Simulation summary

Compound & Space group & Case & Theory & Remark & Highest-frequency Γ mode without LO–TO splitting [cm-1] & experimental value \\
\hline
FeAg3 & Pm-3m & - & WC & not the ground state; without LO-TO splitting & 206 & - \\
MnF2Cl2 & P2/c & at 4.5 gigapascals & r²SCAN+rVV10 & without LO-TO splitting & 591 & - \\
sylvanite (AgAuTe4) & - & - & PET-OMat, harmonic, on a structure that the potential relaxed and DFT didn't & without LO-TO splitting & 160 & highest zone-centre phonon = 158 cm⁻¹ (300 K, polarized Raman) \\
olivine-type CoPO4 & - & - & r²SCAN+U & without LO-TO splitting & 1169 & - \\
Sm3Au3Bi4 & I-43d & - & r²SCAN+rVV10 & without LO-TO splitting & 146 & - \\
Ca2SnSe3 & P-3m1 & - & r²SCAN+rVV10 & without LO-TO splitting & 253 & - \\
AgBO2 & C2/c & - & r²SCAN+D3(BJ) & without LO-TO splitting & 1241 & - \\
SrP2 & P21/c & - & r²SCAN & without LO-TO splitting & 428 & - \\
BaAu2 & P6/mmm & - & HSE & without LO-TO splitting & 100 & - \\
TiZnAl & P-6m2 & - & GGA-PBEsol & without LO-TO splitting & 361 & - \\
Ca2NF & R-3m & - & r²SCAN & without LO-TO splitting & 488 & - \\
CaO2 & Immm & - & MACE-MPA-0 (machine-learned potential) & without LO-TO splitting & 807 & - \\
Rb8I4Br3Cl & R-3m & - & r²SCAN+rVV10 & without LO-TO splitting & 107 & - \\
ordered AlAs0.2Sb0.8 & R3m & at 1.5 gigapascals & HSEsol & without LO-TO splitting & 377 & - \\
NbIr2Co & Ama2 & - & GGA-PBEsol & without LO-TO splitting & 243 & - \\
MgBeMn4Se6 & P3m1 & - & SevenNet-0 (machine-learned potential) & without LO-TO splitting & 473 & - \\
Ti2WNi & Fm-3m & uniaxial strain ε = +0.5% along [001] & GGA-PBEsol & without LO-TO splitting & 281 & - \\
PdSiSe3 & C2/m & - & r²SCAN+rVV10 & without LO-TO splitting & 463 & - \\
In4GaP2Sb3 & R3m & - & N12 & without LO-TO splitting & 313 & - \\
Ta3NbMo2 & P4/mmm & - & HISS & doubtful: the k-mesh, or the interpolation on it, may be too coarse; without LO-TO splitting & 249 & - \\
MgZrPd2 & Cmmm & - & PET-OMAD-S (machine-learned potential) & without LO-TO splitting & 262 & - \\
LiTi2O4 & P2/m & - & r²SCAN+U & has imaginary modes; without LO-TO splitting & 636 & LiTi2O4 (Fd-3m): highest zone-centre phonon = 625.4 cm⁻¹ (film, 294 K, polarised Raman scattering) \\
K2SnHfSe4 & P2/m & +2.25% shear deformation between [100] and [010] & GGA-PBEsol & without LO-TO splitting & 181 & - \\
CsLi2F3 & I4/mmm & - & GGA-PBEsol & without LO-TO splitting & 427 & - \\